Calculated properties

formula	space group	system	method	remark	result	lab value
rhombohedral Y₃H₂S₂	R3̄m	-	r2SCAN meta-GGA	-	electrical resistivity of a square nanowire 8 nm wide at 300 K (r2SCAN) 31.6 μΩ-cm	-
monoclinic Li₄ZrTiO₆	P2/c	-	r2SCAN meta-GGA	-	magnetic moment per atom 0.00 μB/atom	-
rhombohedral LaOF	-	-	r2SCAN+rVV10	-	volumetric mass density 6.10 g/cc; E_compound − E_competing phases -54 meV atom⁻¹; crystal binding energy relative to isolated atoms 6.86 eV/atom	LaOF (CaF2 type, Fm-3m): density = 6 g/cm³ (X-ray density from lattice constants, X-ray diffraction)
hexagonal Ba₃InB₉O₁₈	P6₃/m	-	r2SCAN+rVV10	-	volumetric mass density 4.22 g/cc; E_compound − E_competing phases 18 meV atom⁻¹; crystal binding energy relative to isolated atoms 6.59 eV/atom	-
Nb2O5	C2	-	r2SCAN meta-GGA	-	atomic volume 14.5 A^3/atom	Nb2O5 (C2/c): volume = 11.91 Å³/atom (diffraction)
SrBr2	P21/m	-	r2SCAN meta-GGA	-	formation energy from the elements -2.42 eV/atom	SrBr2 (P4/n): formation enthalpy = -716.4 kJ/mol (298 K)
tetragonal CuFeCl₄	P4̄2c	-	r2SCAN+rVV10	-	atomic volume 23.3 A^3/atom	-
rock-salt YSe	Fm-3m	-	DFT (PBE)	without LO-TO splitting	highest Γ-point phonon frequency 201 cm-1	-
1T-PdTe₂	-	uniaxially strained by -4.5% along [112̄0]	DFT (PBEsol)	-	average transverse strain 1.779 %	-
orthorhombic TiNbSe₄	Cmmm	-	DFT (PBEsol)	-	min. optical phonon freq. at Γ (imag. as negative) 26.33 cm-1	-
monoclinic KVO₃	C2/m	nonmagnetic calculation	r2SCAN meta-GGA	-	volumetric mass density 2.91 g/cc; crystal binding energy relative to isolated atoms 5.31 eV/atom	KVO3 (orthorhombic, Pbcm): density = 2.9 g/cm³ (directly measured)
trigonal Mg₂CdF₆	P3̄1m	-	r2SCAN meta-GGA	-	volumetric mass density 4.16 g/cc; E_compound − E_competing phases 27 meV atom⁻¹; crystal binding energy relative to isolated atoms 4.45 eV/atom	-
PdPtP4	P2/m	-	r2SCAN+rVV10	-	formation energy from the elements -0.58 eV/atom	-
tetragonal SrCo₂GeSi	I4mm	-	DFT (PBEsol)	-	atomic volume 16.4 A^3/atom	-
SrIn2O4	Fd-3m	-	DFT (PBE)	-	volumetric mass density 5.78 g/cc; crystal binding energy relative to isolated atoms 4.59 eV/atom	-
cubic Cs₂TlCuF₆	Fm3̄m	-	DFT (PBE)	-	magnetic moment per atom 0.00 μB/atom	-
rhombohedral U₂Ir₃Zn₁₄	R3̄m	-	DFT (PBE)	-	magnetic moment per atom 0.00 μB/atom	-
HfZrBI2	P3m1	wavelength: 633, thickness: 10	r2SCAN meta-GGA	-	lowest plasma energy E_p over electric-field directions 0.73 eV; photon-energy span of the optically clear window above the lowest-lying plasmon mode 0.00 eV; reflectance at 633 nm 30 %; plasmonic quality factor −ε_1/ε_2 at 633 nm 0.00; lightness index L* 53; redness (a*) 13	-
trigonal Zn₆S₂Se₃Te	P3m1	shear strain of +4.5% between the [0001] and [11̄00] directions	HSE06@PBE	-	theoretical bandgap 1.14 eV	-
LiZn2AlTe4	I-4	-	r2SCAN meta-GGA	-	magnetic moment per atom 0.00 μB/atom	-
orthorhombic Sr₃LaBi₂	Immm	-	r2SCAN meta-GGA	-	theoretical bandgap 0.00 eV	-
orthorhombic Sc₅Zr₅Si₆	Amm2	-	r2SCAN meta-GGA	-	spin polarization of the current (negative for minority spin) 0.0 %; ω_p,min over all directions 1.72 eV; free-carrier plasma frequency along the direction where it is highest 1.82 eV; ρλ figure of merit 40.9 10⁻¹⁶ Ω m²; minimum ρλ over the transport axes 35.9 10⁻¹⁶ Ω m²; ρ_0λ along the worst transport axis 45.4 10⁻¹⁶ Ω m²	-
tetragonal PdHg₂	I4/mmm	-	r2SCAN+rVV10	-	volumetric mass density 14.77 g/cc; E_compound − E_competing phases 70 meV atom⁻¹; crystal binding energy relative to isolated atoms 2.09 eV/atom; N(E_F) 0.36 per eV per atom	-
orthorhombic Cu₂PtS₆	Pnnm	-	r2SCAN meta-GGA	-	volumetric mass density 5.63 g/cc; E_compound − E_competing phases 53 meV atom⁻¹; crystal binding energy relative to isolated atoms 3.69 eV/atom	-
monoclinic ordered Ta₀.₅Nb₀.₅W	P2/m	-1% (001) biaxial strain	MACE-MPA-0 (machine-learned potential)	-	strain energy per atom 3.566 meV atom⁻¹; mean biaxial stress (tension positive) -3.384 GPa	-
orthorhombic CsSrPSeS₃	Pnma	-	r2SCAN+rVV10	-	formation energy from the elements -1.36 eV/atom	-
monoclinic CuBrCl	P2₁	-	r2SCAN+rVV10	-	formation energy from the elements -0.58 eV/atom	-
orthorhombic Li₃CrF₆	-	-	r2SCAN+U	-	formation energy from the elements -3.15 eV/atom	-
zinc-blende CdSe	F-43m	-	DFT-LDA	-	electron effective mass m* 0.05 m_0	CdSe (F-43m): electron mass = 0.119 m_e (film, doped, 10.5 nm, 4.2 K, cyclotron resonance)
monoclinic KAgCuF₆	C2/c	-	r2SCAN meta-GGA	-	largest site-resolved magnetic moment 1.15 μB; spontaneous magnetization 0.00 T	-
O3-NaCoO₂	-	at 10 GPa	DFT (PBEsol)	-	min. optical phonon freq. at Γ (imag. as negative) 233.4 cm-1; mean phonon thermal conductivity κ_ph at a temperature of 300 K 50.66 W/mK; κ_lat ⊥ c at 300 K 65.43 W/mK; orientation-averaged phonon thermal conductivity at 300 K for isotopically pure material 50.70 W/mK	NaCoO2 (R-3m) at ambient pressure: thermal conductivity = 37 W/(m K) (in the basal plane, 300 K)
BeBr2	Ibam	-	r2SCAN+rVV10	-	formation energy from the elements -1.14 eV/atom	formation enthalpy = -353.5 kJ/mol (298.15 K)